Calculated properties

Within r²SCAN+U, ScCrB2O6 (#148) is found to have a volume of 9.3 Å³/atom.
RhIrBa (#74) was studied in MACE-MPA-0 (machine-learned potential) (remark: without LO-TO splitting), where its highest zone-center phonon frequency equals 158 cm-1.
FeSbO4 (#65) was studied in r²SCAN+U, where its bulk modulus equals 203 GPa.
AgDyTe2 (#113) was studied in r²SCAN+rVV10, where its electron density of states mass equals 0.71 m_e, its effective density of conduction states at 300 K equals 1.5e+19 per cm³, its distance to the next conduction band equals 0.04 eV, its hole mass equals 0.44 m_e, its hole density of states mass equals 0.43 m_e and its effective density of valence states at 300 K equals 7.1e+18 per cm³.
PuCaTlBr6 (#163) was studied in HSE, where its calculated least direct gap equals 3.37 eV.
NiScP (#187) was studied in r²SCAN, where its volume equals 14.8 Å³/atom.
Within optPBE-vdW, SnVZr (#129) is found to have a volume of 19.8 Å³/atom.
YIrAl (P-62m) was studied in GGA-PBEsol, where its density equals 9.123 g/cm³, its mean distance to the nearest neighbour equals 2.721 Å, its lattice constant a equals 6.937 Å, its lattice constant c equals 4.037 Å and its mean distance from the Y site to its 15 nearest neighbours equals 3.206 Å.
MnPtTe4 (C2/m) was studied in r²SCAN+rVV10, where its field gradient Vzz (Mn) equals 1.60 ×10²¹ V/m², its field gradient's asymmetry (Mn) equals 0.30, its quadrupole coupling size (Mn) equals 12.8 MHz and its highest NQR line (Mn) equals 3.76 MHz.
Within r²SCAN+U and HSE06, VHfSi2O7 (#5) is found to have an elastic constant (C11) of 288 GPa, an elastic constant (C12) of 97.3 GPa, an elastic constant (C13) of 119 GPa, an elastic constant (C22) of 228 GPa, an elastic constant (C23) of 143 GPa and an elastic constant (C33) of 254 GPa.
Ba2Ac2S5 (Cmce) was studied in r²SCAN+rVV10, where its field gradient Vzz (Ba) equals -11.3 ×10²¹ V/m², its field gradient's asymmetry (Ba) equals 0.92, its quadrupole coupling size (Ba) equals 64.5 MHz, its highest NQR line (Ba) equals 36.5 MHz, its field gradient Vzz (Ac) equals 8.27 ×10²¹ V/m² and its field gradient's asymmetry (Ac) equals 0.66.
MnIn2VCl6 (P-1) was studied in r²SCAN+U, where its effective density of valence states at 300 K equals 2.5e+20 per cm³, its distance to the next valence band of its spin equals 0.00 eV and its distance to the valence top of the other spin equals 0.92 eV.
Ge on P's site in Ag3Sn2Si3P6 (I-43m) (in the growth that favours it most) was studied in r²SCAN with HSE06 band edges, where its formation energy with Fermi level in mid gap equals -0.08 eV.
Ti2ZrB6 (#191) was studied in r²SCAN, where its electrons per atom (filled shells, Zr 4d) equals 3.1, its band centre from the Fermi level (filled shells, Zr 4d) equals -4.10 eV, its electrons per atom (filled shells, Ti 3d) equals 2.8, its band centre from the Fermi level (filled shells, Ti 3d) equals -3.07 eV, its electrons per atom (filled shells, B 2p) equals 2.5 and its band centre from the Fermi level (filled shells, B 2p) equals -5.10 eV.
Within r²SCAN, NiScB3 (#63) is found to have a formation energy of -0.60 eV/atom.
In5P4As (I-4) was studied in PET-OMat-S (machine-learned potential), where its bulk modulus equals 56 GPa.
Within HSE, Cu15O20As2 (#1) is found to have a calculated band gap of 1.87 eV.
Interstitial chlorine (Cl_i) in ordered Mg0.2Hg0.8Te (#119) was studied in r²SCAN+rVV10 (remark: may include the filling of a band, with the framework broken), where its binding energy of one added Cl atom equals 0.30 eV.
TmMnO3 (Pnma) was studied in r²SCAN+U (remark: 4f moments left out), where its largest atomic moment equals 3.34 μB, its magnetisation equals 0.85 T and its lead of parallel spins over the best other order equals 4 meV per magnetic atom. Experiment gives it an ordered moment of 3.75 μB (orthorhombic perovskite, for Mn, 2 K, neutron powder diffraction).
TaInBe2N4 (#121) was studied in HSE, where its calculated band gap equals 3.64 eV.
Within r²SCAN+rVV10, B3N3H6Cl6 (#62) is found to have a volume of 13.8 Å³/atom. Measurements on B3N3H6Cl6 (Pnma) find a volume of 14.46 Å³/atom (diffraction).
The (11-22) surface of ZrTi3 (P63/mmc) was studied in GGA-PBEsol, where its surface energy equals 2.14 J/m2.
The (100) surface of AgAu2Mn (#119) (8.0 Å thick layer) was studied in HSEsol, where its calculated band gap equals 0.00 eV.
A small hole polaron in tetragonal NbLaO4 was studied in r²SCAN, where its trapping energy equals 0.49 eV, its level above valence band equals 1.55 eV and its distortion energy equals 1.06 eV.